Calculated properties

crystal & method & average volume per atom [Å³ per atom] & experiment \\
\hline
villiaumite (sodium fluoride) & PBEsol & 13 & volume = 12.49 Å³/atom (341 K, diffraction) \\